Calculated properties

compound, space group, system, theory, remark, result, experiment
Na2Sr3US6, C2/m, -, r²SCAN+rVV10, -, E above hull 31 meV atom⁻¹; E_coh 4.77 eV/atom; density 4.10 g/cm3; formation enthalpy with spin-orbit coupling -2.062 eV/atom, -
DyIrF7, P21, -, DFT-r2SCAN, 4f levels left out, E above hull 0.0 meV atom⁻¹; density 6.31 g/cm3; net magnetic moment excluding 4f moments 1 μB per formula unit; formation enthalpy with spin-orbit coupling -2.946 eV/atom, -
V2NiGe, P4/mmm, -, DFT-r2SCAN, -, unscreened Drude plasma energy 3.93 eV; lowest unscreened intraband plasma energy over electric-field directions 2.64 eV; lowest plasmon energy 19.04 eV; αs (opaque sample) 43 %; visible transmittance T_vis at a film thickness of 10 nm 21 %; width of the hyperbolic region 0.00 eV, -
Ag2TiSe3, Imm2, -, DFT-PBEsol, -, formation energy per atom -0.47 eV/atom, -
RbLaTeBr2, Cmcm, -, r²SCAN+rVV10, -, V/N 39.4 Å³ per atom, -
SrIrP, P213, -, DFT-r2SCAN, -, square root of the per-axis mean-square displacement (MSD) of Sr at 298 K 0.092 angstrom; square root of the per-axis mean-square displacement (MSD) of Ir at 298 K 0.078 angstrom; square root of the per-axis mean-square displacement (MSD) of P at 298 K 0.085 angstrom, -
FeCo2Ga, P4/mmm, -, OFR2, -, calculated energy gap 0.00 eV, "FeCo2Ga (Fm-3m): band gap 0 eV (metallic, no gap)"
MoNi4, I4/m, +3% biaxial strain in the (001) plane, SevenNet-0 (machine-learned potential), -, V/N 11.8 Å³ per atom, unstrained MoNi4 (I4/m): volume 11.66 Å³/atom (diffraction)
GaAlTe2, P-6m2, -, r²SCAN+rVV10 and r²SCAN, signs depend on the cell's orientation, piezoelectric charge constant (d22) 1.8 pC/N, -
"junction between In0.1875Al0.625Ga0.1875N and Al0.5625Ga0.4375N, strained to GaN (0001)", -, -, HSE06 + SOC, -, conduction-band offset (Al0.5625Ga0.4375N minus In0.1875Al0.625Ga0.1875N) 0.496 eV; calculated energy gap of In0.1875Al0.625Ga0.1875N 3.664 eV; calculated energy gap of Al0.5625Ga0.4375N 4.217 eV, -
SrNi4As3, P4/mmm, -, DFT-r2SCAN, -, formation energy per atom -0.52 eV/atom, -
dysprosium aluminate perovskite, -, at 300 K, DFT-r2SCAN, -, cubic anharmonicity of the forces at classical thermal amplitudes as a percentage of the harmonic term 12; percentage contribution of four-phonon processes to the scattering of heat-carrying phonons 5; tunnelling contribution as a percentage of thermal conductivity 5, -
I-42d AgInS2(110) on I-42d CuGaSe2(110), -, -, r²SCAN+rVV10, -, work of separation 1.17 J/m2; closest atomic contact across the interface 2.26 angstrom; interfacial dipole energy 0.129 eV, -
Ag3Mg2F7, I4/mmm, -, DFT-r2SCAN, -, me* (∥ ab) 0.51 m_e; effective mass of electrons along the crystallographic c axis 0.49 m_e, -
Ba2TiSe4, P2_1/m, -, r²SCAN+rVV10, -, b-axis hole effective mass 0.47 m_e; hole effective mass at 15° from the a axis 2.2 m_e; mh* (15° from c*) 9.8 m_e, -
Ca2MgAu3Ga4, P-4m2, -, DFT-r2SCAN, -, L* (CIELAB colour) 84; redness (a*) -2; b* 15; CIELAB chroma 15, -
La2Rh5Sb2, P4/mmm, -, DFT-r2SCAN, -, nearest-neighbour Rh–Sb distance 2.51 angstrom; nearest-neighbour La–Rh distance 2.97 angstrom; closest Rh–Rh contact distance 2.97 angstrom, -
K8Cr4UO18(NO3)2, P-1, -, DFT-r2SCAN, -, 5f orbital population per U atom (occupied states) 2.6; barycentre of the filled part of the U 5f band referenced to the valence band edge Ev -1.72 eV; 2p orbital population per N atom (occupied states) 1.8; barycentre of the filled part of the N 2p band referenced to the valence band edge Ev -7.57 eV; 2p orbital population per O atom (occupied states) 4.7; barycentre of the filled part of the O 2p band referenced to the valence band edge Ev -2.13 eV, -
La3RuBi, P6_3/mmc, -, r²SCAN+rVV10, -, density of states at the Fermi level 0.85 per eV per atom, -
In12GeBi3, P4/mmm, -, DFT-r2SCAN, -, L* (CIELAB colour) 92; redness (a*) 0.00; b* -1; CIELAB chroma 1, -
Sc3Ru3Ge2B, P-62m, -, DFT-r2SCAN, -, absolute value of eQV_zz/h at the ruthenium nucleus 54.4 MHz; highest-frequency Ru NQR line 15.0 MHz; principal component of the electric field gradient at the germanium site 9.57 ×10²¹ V/m²; EFG asymmetry (Ge) 0.00; absolute value of eQV_zz/h at the germanium nucleus 45.3 MHz; highest-frequency Ge NQR line 7.56 MHz, -
AuCu, Pm-3m, -, DFT (LDA), doubtful: it includes the strain energy of another functional's geometry, formation energy per atom -0.03 eV/atom, AuCu (phase not stated): formation enthalpy -4.46 kcal/mol (298.15 K)
Al2Ga3BP6, Pmm2, -, GFN1-xTB (tight binding), -, V/N 20.3 Å³ per atom, -
rock-salt ZrN, Fm-3m, (100) surface, DFT-r2SCAN, -, surface energy per unit area 1.59 J/m2, -
SrCr2O4, P2_1/m, -, r²SCAN+U, -, maximum spin moment within an atomic sphere 2.43 Bohr magnetons, -
HfNb2N, P4/nmm, -, PET-MAD-S 1.6 (machine-learned potential), -, shear modulus (VRH average) 57.18 GPa; E_Hill 153.4 GPa; C11 270.6 GPa; C12 110.6 GPa; C13 119.2 GPa; C33 220.4 GPa, -
K2MgI4, P2_1/m, -, r²SCAN+rVV10, -, 3p orbital population per K atom (occupied states) 6.0; barycentre of the filled part of the K 3p band referenced to the valence band edge Ev -12.74 eV; 5p orbital population per I atom (occupied states) 5.7; barycentre of the filled part of the I 5p band referenced to the valence band edge Ev -1.06 eV, -
stannite-type copper zinc tin sulfide, -, "vanadium-on-Cu substitution, 1 in 8", DFT-r2SCAN, "doubtful: the moment doesn't fit the electron count, so bands are partly filled on this k-mesh", calculated electronic gap between occupied and empty levels 0.000 eV, -
Ba2ScInSe5, Cmc2_1, -, r²SCAN+rVV10, -, calculated nonpolar reference bandgap 0.49 eV, -
NaLi3TiTeSe3 (1 0 0), Pnma, -, r²SCAN+rVV10, -, surface ionization energy 5.68 eV, -
IrTe6I3, R-3c, at 300 K, r²SCAN+rVV10, -, median speed of the phonons responsible for heat conduction along the easiest heat-flow direction 1.2 km/s; median heat-carrier lifetime in the most thermally conductive direction 7.3 ps, -
Dion–Jacobson CsBiNb2O7 (1 0 0), -, "outermost layer a half-occupied layer of Cs, subsurface O", DFT-r2SCAN, -, calculated band gap energy at the crystal face 3.05 eV, -